First-principles data

CoNi (C2) by r2SCAN meta-GGA => volume dependence of the magnetic moment, ∂ln m/∂ln V 0.52, bulk modulus of elasticity 222 GPa
amorphous Ca2Sc2O5 on GaN by r2SCAN with hybrid band edges (remark: a learned potential made the glass; this method failed a lab check: barrier for electrons) => electron barrier height 1.497 eV
Y2InCl7 (Pnma) by r2SCAN+rVV10 => density-of-states mass of conduction electrons 2.2 m_0, Nc at 300 K 8.5e+19 cm^-3, energy separation to the next conduction band 0.00 eV, hole mass 3.3 m_0, hole density-of-states effective mass 9.2 m_0, effective density of states for holes at T = 300 K 7.1e+20 cm^-3
MnCr2SnO6 (R3) by r2SCAN+U => 1D u_rms(Mn) at 298 K 0.073 Å, 1D u_rms(Cr) at 298 K 0.055 Å, 1D u_rms(Sn) at 298 K 0.055 Å, 1D u_rms(O) at 298 K 0.068 Å
glassy AlNO (atomic ratio Al:N:O = 42.9:14.3:42.9), Cl dopant on an O site, mean over sites by HSE06 hybrid DFT (remark: this method failed its lab check in oxides; a learned potential made the glass; the carrier often lies away from the defect) => (+/0) donor level above the valence band 4.39 eV, (+/0) donor level below the conduction band 0.18 eV, (0/-) acceptor level above the valence band 4.11 eV, (0/-) acceptor level below the conduction band 0.46 eV, (+/-) transition level above the valence band 4.25 eV, (+/-) transition level below the conduction band 0.32 eV
ScCd2Sn (P4/mmm) by r2SCAN meta-GGA => V/N 21.7 Å³/atom
bismuth (Bi) (I4/mmm) by GGA-PBEsol => theoretical density 11.53 g/cm³, avg. NN distance rNN 3.395 Å, lattice constant a 3.965 Å, lattice constant c 3.831 Å, average distance from the Bi site to its 14 nearest neighbors 3.620 Å; vs lab value: Bi (phase not stated): density 9.8 g/cm³ (solid phase)
Mn2VO5 (C2/c) by r2SCAN+U shifted to the HSE06 gap => calculated absorption onset energy minus bandgap 0.13 eV, threshold energy for direct absorption of 10 per micrometer 2.05 eV, ideal solar conversion efficiency of a 0.5 micron thick PV cell without phonon-assisted absorption 21.1 %
La5As4O (I4) by r2SCAN+rVV10 => shortest La–O distance 2.28 Å, shortest La–As distance 3.01 Å
Zr6As2O (C2/m) by r2SCAN meta-GGA => average interband ε₂ between 800 and 2500 nm 34
Cu3IrCd8 (Pm-3m) by HSE06 hybrid DFT => ΔEf 0.12 eV atom⁻¹
ScHfN2 (R-3m) by GGA-PBEsol => G 185 GPa, Young's modulus (Y) 444 GPa
TlSbF4 (P21/c) by r2SCAN meta-GGA => electron effective mass along a direction 4° from the reciprocal axis c* 0.65 m_0, electron effective mass along a direction 4° from [100] 1.1 m_0, conduction-band effective mass along b 4.8 m_0
crystalline PtW on amorphous HfSiO4 by r2SCAN meta-GGA (remark: a learned potential made the glass) => Φm,vac (separated metal slab) 5.018 eV, unrelaxed interfacial separation energy per unit area 1.784 J m⁻²
amorphous SiO2/largely crystalline HfO2 with an oxide layer of 50% Nb and 50% P by r2SCAN meta-GGA (remark: a learned potential made the glass) => threshold voltage shift -0.368 V, thickness increment Δt 3.651 Å, excess energy per cation over the crystalline oxide -0.404 eV
Sr2NbO4 (I4/mmm) by GGA-PBEsol => V/N 14.3 Å³/atom
BaPdZrS3 (P21/m) by r2SCAN meta-GGA => Re εr at 633 nm wavelength 11, imaginary part of the relative permittivity at 633 nm 3.6
lead dioxide (PbO2) (I4/m) by r2SCAN meta-GGA (remark: doubtful) => orientationally averaged effective hole mass (harmonic average) 5.337 m_0
UPtSn (P-62m) by r2SCAN meta-GGA => electronic density of states N(EF) with SO coupling 0.70 per eV per atom
elpasolite Cs2NaErCl6, Ba dopant on a Cs site by HSE06 hybrid DFT (remark: further charges may be stable; 4f levels left out) => (+/0) donor level above the valence band 6.08 eV, (+/0) donor level below the conduction band 0.64 eV
In3SnO6 (Ia-3) by r2SCAN meta-GGA => V/N 13.4 Å³/atom
aluminum phosphate (AlPO4) (P21) by r2SCAN meta-GGA => wavenumber of the most intense Raman band 261 1/cm, percent area of the most intense Raman band 29, Raman scattering efficiency of the most intense mode 17 ×10⁻⁹ per cm per sr, Raman scattering efficiency integrated over the whole spectrum 57 ×10⁻⁹ per cm per sr, mean optical dielectric constant 2.09; vs lab value: AlPO4 (P3221): electronic permittivity 2.32 (in the basal plane, optical value quoted from Weber's handbook)
BaAg2PdF6 (C2/m), Ba vacancy defect, in the growth that favours it most by r2SCAN with HSE06 band edges => defect formation energy at mid-gap 0.12 eV
SnPtS2Te2 (P2/m) by optB88-vdW => ΘD (elastic) 191.1 K